{"formula": "hexagonal diamond Si", "sg": "P63/mmc", "experiment": "highest zone-centre phonon = 516 cm⁻¹ (4-layer polytype, powder, Raman at room temperature)", "xc": "r2SCAN", "remark": "without LO-TO splitting", "highest optical phonon frequency at Γ [cm^-1]": 514}
{"formula": "tetragonal aluminum selenide Al2Se5", "sg": "I4/m", "case": "+1% strain applied along the [100] axis", "xc": "PBEsol", "remark": "without LO-TO splitting", "highest optical phonon frequency at Γ [cm^-1]": 400}
{"formula": "monoclinic manganese pyrophosphate", "sg": "P21/c", "xc": "r2SCAN+U", "remark": "without LO-TO splitting", "highest optical phonon frequency at Γ [cm^-1]": 1170}
{"formula": "monoclinic BiSb3S6", "sg": "Cm", "case": "P = 0.5 GPa", "xc": "rVV10", "remark": "without LO-TO splitting", "highest optical phonon frequency at Γ [cm^-1]": 275}
{"formula": "tetragonal AuIn3As2Te2", "sg": "P-4m2", "xc": "PBEsol+D4", "remark": "without LO-TO splitting", "highest optical phonon frequency at Γ [cm^-1]": 212}
{"formula": "orthorhombic CClN", "sg": "Pmmn", "case": "P = 3 GPa", "experiment": "CClN (Pmmn) at ambient pressure: highest zone-centre phonon = 2210 cm⁻¹ (polycrystal, 78 K, Raman)", "xc": "rVV10", "remark": "without LO-TO splitting", "highest optical phonon frequency at Γ [cm^-1]": 2232}
{"formula": "orthorhombic HfZr2CN2", "sg": "Immm", "xc": "PET-OMat-S (machine-learned potential)", "remark": "without LO-TO splitting", "highest optical phonon frequency at Γ [cm^-1]": 581}
{"formula": "tetragonal strontium iridium arsenide SrIr2As2", "sg": "I4/mmm", "xc": "PBEsol", "remark": "without LO-TO splitting", "highest optical phonon frequency at Γ [cm^-1]": 265}
{"formula": "tetragonal intermetallic LaPb2", "sg": "I41/amd", "xc": "r2SCAN", "remark": "without LO-TO splitting", "highest optical phonon frequency at Γ [cm^-1]": 125}
{"formula": "orthorhombic Cd4ZnS2Se3", "sg": "Imm2", "xc": "r2SCAN", "remark": "without LO-TO splitting", "highest optical phonon frequency at Γ [cm^-1]": 303}
{"formula": "moganite (SiO2)", "sg": "C2/c", "case": "+1.5% biaxial strain in the (010) plane, other dimensions held", "experiment": "unstrained SiO2 (P42/mnm): highest zone-centre phonon = 966.2 cm⁻¹ (Raman)", "xc": "r2SCAN", "remark": "without LO-TO splitting", "highest optical phonon frequency at Γ [cm^-1]": 1205}
{"formula": "Ba2Ca2BiSbS", "sg": "I4mm", "xc": "r2SCAN+rVV10", "remark": "without LO-TO splitting", "highest optical phonon frequency at Γ [cm^-1]": 386}
{"formula": "zinc-blende ZnO", "case": "+1.2% strain applied along the [001] axis", "experiment": "unstrained ZnO (P63mc): highest zone-centre phonon = 551.7 cm⁻¹ (single crystal, 10 K, inelastic neutron scattering)", "xc": "PET-OMAD-S (machine-learned potential)", "remark": "without LO-TO splitting", "highest optical phonon frequency at Γ [cm^-1]": 385}
{"formula": "orthorhombic GaAl3Sb3As", "sg": "Pmm2", "case": "biaxially strained by +1.5% in the (100) plane", "xc": "SevenNet-l3i5 (machine-learned potential)", "remark": "without LO-TO splitting", "highest optical phonon frequency at Γ [cm^-1]": 291}
{"formula": "trigonal Cs6OPo2", "sg": "P-3m1", "xc": "r2SCAN", "remark": "without LO-TO splitting", "highest optical phonon frequency at Γ [cm^-1]": 212}
{"formula": "YCrSeO6", "sg": "P-31c", "xc": "r2SCAN+U", "remark": "without LO-TO splitting", "highest optical phonon frequency at Γ [cm^-1]": 748}
{"formula": "monoclinic Hf2S3Se", "sg": "Pm", "case": "biaxially strained by -1.5% in the (100) plane", "xc": "PET-MAD-S 1.6+D3(BJ) (machine-learned potential)", "remark": "without LO-TO splitting", "highest optical phonon frequency at Γ [cm^-1]": 327}
{"formula": "tetragonal intermetallic GdIr2Ga2", "sg": "I4/mmm", "case": "+2% uniaxial deformation along [001], cell otherwise fixed", "xc": "PET-OMat-S (machine-learned potential)", "remark": "without LO-TO splitting", "highest optical phonon frequency at Γ [cm^-1]": 248}
{"formula": "rhombohedral In3Ga2As4Sb", "sg": "R3m", "case": "biaxially strained by -1% in the (0001) plane", "xc": "PBEsol", "remark": "without LO-TO splitting", "highest optical phonon frequency at Γ [cm^-1]": 253}
{"formula": "orthorhombic Cu2SiSe3", "sg": "Imm2", "case": "P = 2 GPa", "xc": "PET-OMat-S (machine-learned potential)", "remark": "without LO-TO splitting", "highest optical phonon frequency at Γ [cm^-1]": 420}
{"formula": "tetragonal intermetallic W2RuNi", "sg": "P4/mmm", "xc": "PET-OMat-S (machine-learned potential)", "remark": "without LO-TO splitting", "highest optical phonon frequency at Γ [cm^-1]": 230}
{"formula": "orthorhombic lead mercury telluride Pb2HgTe3", "sg": "Immm", "xc": "MACE-MPA-0 (machine-learned potential)", "remark": "without LO-TO splitting", "highest optical phonon frequency at Γ [cm^-1]": 96}
{"formula": "tetragonal intermetallic Ta2Ru4NiIr", "sg": "P4/mmm", "xc": "SevenNet-0 (machine-learned potential)", "remark": "without LO-TO splitting", "highest optical phonon frequency at Γ [cm^-1]": 200}
{"formula": "monoclinic strontium thorium lithium sulfide Sr2ThLi2S5", "sg": "C2/m", "xc": "MACE-MPA-0 (machine-learned potential)", "remark": "without LO-TO splitting", "highest optical phonon frequency at Γ [cm^-1]": 361}
{"formula": "hexagonal Sc2PBi", "sg": "P63/mmc", "case": "P = 1.5 GPa", "xc": "HISS", "remark": "without LO-TO splitting", "highest optical phonon frequency at Γ [cm^-1]": 309}
{"formula": "Sr4ZrTi3O12", "sg": "Pmmm", "xc": "r2SCAN", "remark": "has imaginary modes; without LO-TO splitting", "highest optical phonon frequency at Γ [cm^-1]": 835}
{"formula": "TaAs2", "sg": "C2/m", "experiment": "highest zone-centre phonon = 286 cm⁻¹ (by Raman scattering, on a single crystal)", "xc": "PET-OMAD-S (machine-learned potential)", "remark": "without LO-TO splitting", "highest optical phonon frequency at Γ [cm^-1]": 265}
{"formula": "cubic CsMn(CN)3", "sg": "Fm-3m", "xc": "r2SCAN+U", "remark": "without LO-TO splitting", "highest optical phonon frequency at Γ [cm^-1]": 2150}
{"formula": "orthorhombic intermetallic CaLaAuCu", "sg": "Amm2", "case": "keeping the CaLaPdCu lattice", "xc": "r2SCAN", "remark": "without LO-TO splitting", "highest optical phonon frequency at Γ [cm^-1]": 187}
{"formula": "BaSr5O6", "sg": "C2/m", "xc": "r2SCAN", "remark": "without LO-TO splitting", "highest optical phonon frequency at Γ [cm^-1]": 430}
{"formula": "monoclinic SnGeSe4", "sg": "C2/m", "case": "+1.5% biaxial strain parallel to (100), zero out-of-plane strain", "xc": "r2SCAN+D3(BJ)", "remark": "without LO-TO splitting", "highest optical phonon frequency at Γ [cm^-1]": 266}
{"formula": "VCrPt6", "sg": "P4/mmm", "xc": "SevenNet-l3i5 (machine-learned potential)", "remark": "without LO-TO splitting", "highest optical phonon frequency at Γ [cm^-1]": 248}